DFT results

## rock-salt sodium iodide (NaI)
PBEsol results
mean linear thermal expansion coefficient at 300 K: 41.08 10⁻⁶/K
mean Grüneisen parameter at 300 K: 1.721
heat capacity at constant pressure at 300 K: 52.06 J/(mol K)
entropy at 298.15 K: 97.42 J/(mol K)
measured: linear thermal expansion coefficient = 45.5 10⁻⁶/K (293 K), Grüneisen parameter = 1.71 (NaCl structure, from thermal data), heat capacity = 52.1 J/(mol K) (298 K), standard entropy = 98.5 J/(mol K) (298 K)

## Cs3RbI4 (Pm-3m)
PBEsol results
mean linear thermal expansion coefficient at 300 K: 40.24 10⁻⁶/K
mean Grüneisen parameter at 300 K: 1.623
heat capacity at constant pressure at 300 K: 210.16 J/(mol K)
entropy at 298.15 K: 500.48 J/(mol K)

## face-centered cubic metallic lithium (Li)
PET-OMAD-S (machine-learned potential) results
mean linear thermal expansion coefficient at 300 K: 39.48 10⁻⁶/K
mean Grüneisen parameter at 300 K: 0.857
heat capacity at constant pressure at 300 K: 23.30 J/(mol K)
entropy at 298.15 K: 26.66 J/(mol K)
measured: Li (Im-3m): Grüneisen parameter = 0.81, standard entropy = 28.4 J/(mol K) (298 K); Li (bcc, Im-3m): linear thermal expansion coefficient = 47 10⁻⁶/K, heat capacity = 24.77 J/(mol K) (293.15 K)

## B2 MgAg (Pm-3m)
PBEsol results
mean linear thermal expansion coefficient at 300 K: 20.39 10⁻⁶/K
mean Grüneisen parameter at 300 K: 2.001
heat capacity at constant pressure at 300 K: 49.38 J/(mol K)
entropy at 298.15 K: 75.60 J/(mol K)
measured: linear thermal expansion coefficient = 21 10⁻⁶/K (293 K), heat capacity = 48.8 J/(mol K) (290 to 373 K)

## Sc3TiRu4 (Im-3m)
PBEsol results
mean linear thermal expansion coefficient at 300 K: 8.563 10⁻⁶/K
mean Grüneisen parameter at 300 K: 1.766
heat capacity at constant pressure at 300 K: 191.68 J/(mol K)
entropy at 298.15 K: 241.04 J/(mol K)

## ScAl3N4 (Pm-3m)
PET-OMAD-S (machine-learned potential) results
mean linear thermal expansion coefficient at 300 K: 7.389 10⁻⁶/K
mean Grüneisen parameter at 300 K: 1.694
heat capacity at constant pressure at 300 K: 143.20 J/(mol K)
entropy at 298.15 K: 106.48 J/(mol K)

## rock-salt lithium bromide (LiBr) (Fm-3m)
PBEsol results
mean linear thermal expansion coefficient at 300 K: 43.66 10⁻⁶/K
mean Grüneisen parameter at 300 K: 1.926
heat capacity at constant pressure at 300 K: 50.66 J/(mol K)
entropy at 298.15 K: 72.04 J/(mol K)
measured: linear thermal expansion coefficient = 49.5 10⁻⁶/K (rocksalt, 293 K), Grüneisen parameter = 1.82 (rock salt, 295 K), heat capacity = 48.9 J/(mol K) (300 K), standard entropy = 74.3 J/(mol K) (298 K)

## rock-salt TiC (Fm-3m)
PBEsol results
mean linear thermal expansion coefficient at 300 K: 5.573 10⁻⁶/K
mean Grüneisen parameter at 300 K: 1.568
heat capacity at constant pressure at 300 K: 34.18 J/(mol K)
entropy at 298.15 K: 23.84 J/(mol K)
measured: linear thermal expansion coefficient = 7.74 10⁻⁶/K (NaCl type, ceramic, 293 to 1273 K), heat capacity = 33.81 J/(mol K) (298 K), standard entropy = 24.23 J/(mol K) (298 K)

## SrCaF4 (P4/mmm)
PET-OMAD-S (machine-learned potential) results
mean linear thermal expansion coefficient at 300 K: 19.21 10⁻⁶/K
mean Grüneisen parameter at 300 K: 1.755
heat capacity at constant pressure at 300 K: 138.30 J/(mol K)
entropy at 298.15 K: 153.36 J/(mol K)

## NbW (Pm-3m)
PET-OMAD-S (machine-learned potential) results
mean linear thermal expansion coefficient at 300 K: 6.353 10⁻⁶/K
mean Grüneisen parameter at 300 K: 1.739
heat capacity at constant pressure at 300 K: 47.70 J/(mol K)
entropy at 298.15 K: 66.86 J/(mol K)

## Hf3Be (P63/mmc)
PET-OMAD-S (machine-learned potential) results
mean linear thermal expansion coefficient at 300 K: 9.259 10⁻⁶/K
mean Grüneisen parameter at 300 K: 1.309
heat capacity at constant pressure at 300 K: 94.04 J/(mol K)
entropy at 298.15 K: 150.24 J/(mol K)

## elemental silicon-I (Si)
LDA results
mean linear thermal expansion coefficient at 300 K: 2.410 10⁻⁶/K
mean Grüneisen parameter at 300 K: 0.417
heat capacity at constant pressure at 300 K: 19.91 J/(mol K)
entropy at 298.15 K: 19.36 J/(mol K)
measured: linear thermal expansion coefficient = 2.6 10⁻⁶/K (diamond structure, 298 K), Grüneisen parameter = 0.466 (295 K, from compiled thermal expansion), heat capacity = 20 J/(mol K) (diamond, 300 K), standard entropy = 18.7 J/(mol K) (298.2 K, heat capacity integration)